Calculated properties

[PBEsol] Ba2AgCuSb2 (space group P-6m2, No. 187), in the Ba2AgCuAs2 lattice: lowest optical phonon at the zone centre (negative if imaginary) = 30.67 cm⁻¹
[a search for hops corrected in HSE06 (with a learned potential, which alone relaxed some or all structures)] Ca2DyTaO6 (space group P21/c), ion: H, by: interstitial, directions: 3: migration barrier for interstitial H in all three directions, by HSE06 = 0.68 eV
[r2SCAN] SrCu2AlSi (space group Imm2, No. 44): resistivity times mean free path along worst axis = 15.2 ×10⁻¹⁶ Ω m²
[LDA] Cu6AlGe (space group P-6m2): density of states within about 0.2 eV of the Fermi level = 0.312 states/eV per atom
[r²SCAN+U+rVV10 shifted to the HSE06 gap] MnNpBr5 (space group C2/c, No. 15): onset of direct absorption at 1 per μm = 3.67 eV, calculated onset above band gap = 0.19 eV, onset of direct absorption at 10 per μm = 4.78 eV, direct absorption at 589 nm = 0.00 per μm, efficiency of an ideal solar cell 0.5 μm thick by direct absorption = 0.6 %
[r²SCAN+rVV10] BaCoGe (space group Cmme): mean Bader charge (Ba) = 0.94 e, mean Bader charge (Co) = -0.10 e, mean Bader charge (Ge) = -0.85 e
[r2SCAN] Pd7BiP2 (space group I4/mmm, No. 139): elastic constant (C11) = 207 GPa, elastic constant (C12) = 158 GPa, elastic constant (C13) = 106 GPa, elastic constant (C33) = 220 GPa, elastic constant (C44) = 38.4 GPa, elastic constant (C66) = 9.0 GPa
[r²SCAN+SOC] C15H15FN4O4 (space group P-1, No. 2): valence spin splitting = 0.00 meV, valence spin splitting coefficient α = 0.00 eV Å, conduction spin splitting = 0.00 meV, conduction spin splitting coefficient α = 0.00 eV Å
[r²SCAN+rVV10] amorphous (Al2O3)0.261(SiO2)0.392(MgO)0.301(P2O5)0.046 (remark: a learned potential made the glass): harmonic heat capacity (500 K) = 1.01 J/(g K), harmonic heat capacity (600 K) = 1.06 J/(g K)
[r2SCAN] Ca3Si2As4 (space group P21/c): nearest neighbours (Si–As) = 2.33 Å, nearest neighbours (Ca–As) = 2.95 Å
[r²SCAN+rVV10] cubic cesium lead bromide (space group Pm-3m, No. 221): bulk modulus = 23 GPa; vs lab value: CsPbBr3 (orange 3D perovskite, Pnma): bulk modulus 15 GPa (single crystal, high-pressure single-crystal XRD)
[r²SCAN+U shifted to the HSE06 gap] MnCrNbO6 (space group P42nm, No. 102): refractive index at long wavelengths = 2.51, electronic permittivity = 6.28, refractive index at 589 nm = 2.68, birefringence at long wavelengths = 0.151, birefringence at 589 nm = 0.156, onset of direct absorption at 1 per μm = 2.62 eV
[r2SCAN] SrRu2Ga5 (space group Immm): mean Bader charge (Sr) = 1.37 e, mean Bader charge (Ru) = -0.97 e, mean Bader charge (Ga) = 0.11 e
[r2SCAN] TaCr2 contact on AlN (0001): interface energy = 2.86 J/m²
[r2SCAN] (001) Sc4In2O surface (space group I4/mmm, No. 139), Sc-terminated, with In beneath: work function = 3.62 eV
[r²SCAN+rVV10] Tc (10-10) (P63/mmc)/TiC (100) (Fm-3m) stack: work of separation = 3.69 J/m², shortest distance across = 2.13 Å, contact potential = -0.0206 eV
[r2SCAN] W3Ir2Ni (space group Amm2): lattice constant a = 13.14 Å, lattice constant b = 2.757 Å, lattice constant c = 4.788 Å, density = 19.04 g/cm³, mean distance to the nearest neighbour = 2.687 Å, mean distance from W to its 12 nearest neighbours = 2.735 Å
[PBEsol] AgBS2, (100) film, ~13 Å thick, indexed on the ordered crystal's axes, outermost S replaced by Te: mean distance to the nearest neighbour = 2.006 Å, height between the outermost atoms = 12.33 Å, distance from a replaced site to the nearest atom of the rest of the film = 2.146 Å
[r²SCAN+rVV10] C13H10BrNO (space group P-1, No. 2): energy of formation = -0.08 eV/atom
[r2SCAN] CaPd4Ag2 (space group I4/mmm): quadrupole coupling size (Pd) = 83.3 MHz, highest NQR line (Pd) = 23.6 MHz, field gradient Vzz (Ag) = -0.98 ×10²¹ V/m², field gradient's asymmetry (Ag) = 0.00
[r²SCAN+rVV10 with HSE06 band edges] SrS3 (strontium trisulfide) (space group Aea2, No. 41), hydrogen at an interstitial site (H_i): transition level above valence band (0/-1) = 0.30 eV, transition level below conduction band (0/-1) = 1.73 eV
[HSE06] Rb5P4 (space group C2/m, No. 12): sizes of the largest moments within atomic spheres (P) = 0.10 μB
[r²SCAN+rVV10] AgCd2AlTe4 (space group I-42m, No. 121), temperature: 300 K: frequency below which heat is carried in 100 nm grains (50%) = 29 cm-1, frequency below which heat is carried in 100 nm grains (90%) = 78 cm-1
[r²SCAN+rVV10] Cs2PtI6 (space group Fm-3m): density = 5.58 g/cm³, energy above competing phases = -77 meV/atom, cohesive energy = 2.79 eV/atom
[PBEsol] Ta4AuC2 (space group P63/mmc): energy of formation = -0.56 eV/atom
[r²SCAN+rVV10] Gd2NBr3 (space group P-1, No. 2), temperature: 600 K: median free path (heat carriers) = 4.6 nm, median speed (heat carriers) = 1.9 km/s, median lifetime (heat carriers) = 2.7 ps
[r2SCAN] (101) Ce2SnO2 surface (space group I4/mmm, No. 139) (remark: perhaps lowered by a distortion): surface energy = 0.87 J/m2
[r²SCAN+rVV10] LiCuIn2Te4 (space group I-4, No. 82): hole mass (in the ab plane) = 0.62 m_e, hole mass (along c) = 0.70 m_e
[r2SCAN] ordered Hf0.5Zr0.5Si (space group Pmn21, No. 31): permittivity at 633 nm (ε1) = 0.74, permittivity at 633 nm (ε2) = 19
[r2SCAN] Cd2Si2P3Sb (space group C2), on the lattice of Cd2Si2P3As: lowest optical phonon at the zone centre (negative if imaginary) = 51.15 cm⁻¹
[r2SCAN] (101) TiRuSi surface (space group Ima2, No. 46): surface energy = 2.22 J/m2
[HSE06] Sb2CrO2Se3 (space group I4/mmm, No. 139): volume = 17.7 Å³/atom